| Crystal | Space group | System | Method | Remark | Result | experiment |
|---|---|---|---|---|---|---|
| wolframite-type GaTaO4 | P2/c | - | GGA-PBEsol | - | elastic Debye temperature 499.7 K | - |
| LaYGaSn | Amm2 | - | r²SCAN | - | states at the Fermi level per eV per atom of its element (La 5d) 0.60; states at the Fermi level per eV per atom of its element (La 4f) 0.041; states at the Fermi level per eV per atom of its element (Y 4d) 0.59; states at the Fermi level per eV per atom of its element (Ga 4s) 0.011; states at the Fermi level per eV per atom of its element (Ga 4p) 0.20; states at the Fermi level per eV per atom of its element (Sn 5s) 0.005 | - |
| ScZrN2 | P4/mmm | Al as a dilute alloying solute | r²SCAN | it replaces Sc; with a chemical potential of -3.49 eV for the replaced atom | heat of solution from its element -0.56 eV | - |
| V3SiC | Cmcm | - | r²SCAN | - | bulk modulus 230 GPa | - |
| Ca(100) on AlInN2(100) [wurtzite (11-20)] | - | - | r2SCAN+rVV10 | - | shortest distance across 2.17 Å; interface dipole -1.72 eV | - |
| AgCO3 | R-3c | - | r²SCAN | - | density of states within about 0.2 eV of the Fermi level 0.499 states/eV per atom | - |
| BaMoO4 | P21/m | - | r²SCAN | - | shear modulus 14.5 GPa; Young's modulus 38.3 GPa; Poisson ratio 0.32; density 4.79 g/cm³; hydrostatic bulk modulus 29.6 GPa; universal anisotropy index 4.2 | BaMoO4 (scheelite, I41/a): density = 4.975 g/cm³, bulk modulus = 56 GPa (high-pressure synchrotron powder X-ray diffraction) |
| Ca2Bi2Se5 | P-3m1 | - | r2SCAN+rVV10 | - | shear modulus 24.2 GPa; Young's modulus 59.9 GPa; Poisson ratio 0.24; density 5.94 g/cm³; hydrostatic bulk modulus 36.6 GPa; universal anisotropy index 1.0 | - |
| CrAu14Zn | Amm2 | - | r²SCAN | - | net magnetic moment 0.27 μB per atom | - |
| Sc6Ir5Al | Immm | - | r²SCAN | - | states at the Fermi level 0.13 per eV per atom | - |
| Co2Ge3O8 | C2/m | - | r2SCAN+U | - | energy above hull 44 meV/atom; density 5.66 g/cm³ | Co2Ge3O8 (ordered spinel, P4332): density = 5.51 g/cm³ (X-ray density) |
| Mg2ZnO3 | P-3m1 | at 600 K | r²SCAN | - | lattice thermal conductivity (a) 7.0 W/(m K); lattice thermal conductivity (b) 7.0 W/(m K); lattice thermal conductivity (c) 4.3 W/(m K) | - |
| Ta13Nb3 | Amm2 | Vac_Ta^0 center (site 3 of 7), 32-atom host supercell | HSE06 | doubtful | density of states within about 0.4 eV of the Fermi level 0.959 states/eV per atom | - |
| TiTa4 | R-3m | - | PET-OMat-S (machine-learned potential) | - | lowest optical phonon at the zone centre (negative if imaginary) 73.03 cm⁻¹ | - |
| Ba2TaO3N | Cmcm | - | r2SCAN + spin-orbit coupling | - | valence spin splitting 0.00 meV; valence spin splitting coefficient α 0.00 eV Å; conduction spin splitting 0.00 meV; conduction spin splitting coefficient α 0.00 eV Å | - |
| Ir contact on ZnSe(001) | - | - | r2SCAN with HSE06 band edges | this method failed a lab check: a barrier's change between two contacts on one III–V crystal; this method failed a lab check: a barrier's change between two nitrides or other such compounds on Si or Ge | electron barrier 1.57 eV; hole barrier 0.721 eV | - |